Computed values

compound & space group & system & functional & result & experimental value \\
\hline
trigonal ordered MgS$_{0.5}$Te$_{0.5}$ & P3m1, no. 156 & - & PBEsol & G$_{Hill}$ 13.75 GPa; VRH-averaged elastic modulus E 37.34 GPa; elastic stiffness c11 64.92 GPa; elastic stiffness c12 36.16 GPa; elastic stiffness c13 31.76 GPa & - \\
tetragonal GaHg$_{2}$AgS$_{4}$ & I$\bar{4}$, no. 82 & - & r2SCAN & bulk modulus B 63 GPa & - \\
triclinic ordered Cd$_{0.375}$Hg$_{0.625}$O & P1, no. 1 & pressure: 6 GPa & r2SCAN+D3(BJ) & CBM effective mass 2.01 mₑ & - \\
rhombohedral CeLi$_{8}$O$_{6}$ & R$\bar{3}$, no. 148 & - & r2SCAN & principal component of the electric field gradient at the cerium site -12.4 ×10²¹ V/m²; Ce-site field-gradient asymmetry parameter 0.00; principal component of the electric field gradient at the oxygen site -1.69 ×10²¹ V/m²; O-site field-gradient asymmetry parameter 0.37; absolute value of eQV_zz/h at the oxygen nucleus 1.05 MHz; highest NQR transition frequency for O 0.307 MHz & - \\
rhombohedral Zn$_{2}$Ag$_{2}$RbBr$_{7}$ & R32, no. 155 & - & r2SCAN+rVV10 & energy above the convex hull 144 meV atom⁻¹; crystal binding energy relative to isolated atoms 2.60 eV/atom; ρ 3.29 g/cm3 & - \\
orthorhombic AgYSrTe$_{2}$Se & Cmcm, no. 63 & - & r2SCAN+rVV10 & mass-specific isochoric heat capacity at 298 K 0.236 J g⁻¹ K⁻¹ & - \\
Ga3AlO6 & R-3 & - & r2SCAN & Fröhlich polaron binding energy E$_{p}$ (hole) 325 meV; electron Fröhlich polaron binding energy 111 meV & - \\
hexagonal Hf & P6$_{3}$/mmc, no. 194 & - & r2SCAN & electron–phonon coupling constant λ 0.80; proportion of the total e-ph coupling strength λ carried by the three lowest-lying branches 28 %; T$_{c}$ 4.5 K; T$_{c}$^aniso 4.7 K; Tc (McMillan) 4.6 K; superconducting transition temperature from the Allen–Dynes formula 4.8 K & Hf (hcp, P63/mmc): electron–phonon coupling constant 0.41 (by McMillan's formula, from Tc and Debye temperature with mu* = 0.17), superconducting temperature 0.128 K \\
fülöppite (Pb$_{3}$Sb$_{8}$S$_{15}$) & - & - & r2SCAN+rVV10 & average QTAIM charge of Pb 1.12 e; average QTAIM charge of Sb 1.25 e; average QTAIM charge of S -0.89 e & - \\
YGe0.733Si0.267 & Cmcm & random alloy & r2SCAN & formation energy from the elements -0.95 eV/atom & - \\
defect chalcopyrite CdIn2Te4 & I-4 & - & revTPSS & a-axis lattice constant 6.317 angstrom; c 12.508 angstrom & a = 6.205, c = 12.41 Å (defect chalcopyrite, 298 K) \\
rhombohedral RbIBrCl & R3m, no. 160 & - & PBEsol & average electronic part of the relative permittivity 3.690; isotropically averaged refractive index n(λ → ∞) 1.921; refractive index difference n$_{e}$ − n$_{o}$ 0.561 & - \\
rhombohedral Ir$_{2}$S$_{3}$O$_{12}$ & R$\bar{3}$, no. 148 & - & r2SCAN & average QTAIM charge of Ir 1.68 e; average QTAIM charge of S 4.08 e; average QTAIM charge of O -1.30 e & - \\
VCoNiIr & Pmmm & - & r2SCAN + SOC & m$_{orb}$(Co) for M ∥ b 0.068 Bohr magnetons; Co orbital moment for magnetization along the c axis 0.066 Bohr magnetons & - \\
rhombohedral CrSiTe$_{3}$ & R$\bar{3}$, no. 148 & - & r2SCAN+rVV10 & magnetization M 0.60 Bohr magnetons per atom & saturation moment per atom 0.572 μB (single crystal, 2 K, SQUID magnetometry) \\
spinel Al$_{2}$CdO$_{4}$ & - & +3% shear deformation between [110] and [001] & PBEsol & lowest zone-center optical phonon frequency (negative if imaginary) 136.2 cm-1; average electronic part of the relative permittivity 3.775; isotropically averaged refractive index n(λ → ∞) 1.943 & - \\
LaPtIn2 & Cmcm & - & r2SCAN & formation energy from the elements -0.87 eV/atom & - \\
Ca5Sn2As6 & Pbam & Sn vacancy, in the growth that favours it most & r2SCAN+rVV10 with HSE06 band edges & formation energy with the Fermi level at midgap 1.45 eV & - \\
La6Ru2RhPt & R3 & - & r2SCAN & Fermi-level DOS including spin-orbit effects 0.52 per eV per atom; cohesive energy including spin-orbit coupling 5.11 eV/atom & - \\
body-centered cubic Rb & - & - & optB88-vdW & atomic volume 83.1 Å³ per atom & volume 88.14 Å³/atom (77 K, diffraction) \\
KMgPO4 & P21/c & - & r2SCAN & rate of change of the band gap with pressure 87.7 meV/GPa; calculated derivative of the band gap with respect to ln V -4.37 eV; calculated volume deformation potential of the minimum direct band gap -4.72 eV; modulus of hydrostatic compression 49.8 GPa & - \\
Ga$_{2}$AsP(001) [zincblende (100)]/SrZnF$_{4}$(001) & - & - & r2SCAN+rVV10 & work of separation 0.990 J m-2; minimum distance across the interface d$_{min}$ 2.08 angstrom; dipole-induced potential shift at the interface 1.62 eV & - \\
tetragonal AgSrTeI & P4/nmm, no. 129 & - & r2SCAN0 & calculated VBM–CBM gap 1.86 eV & - \\
hexagonal ZrNi$_{2}$Si & P6$_{3}$/mmc, no. 194 & - & r2SCAN & resistivity–mean free path product along the worst axis 29.3 ×10⁻¹⁶ Ω m²; degree of transport spin polarisation 18 % & - \\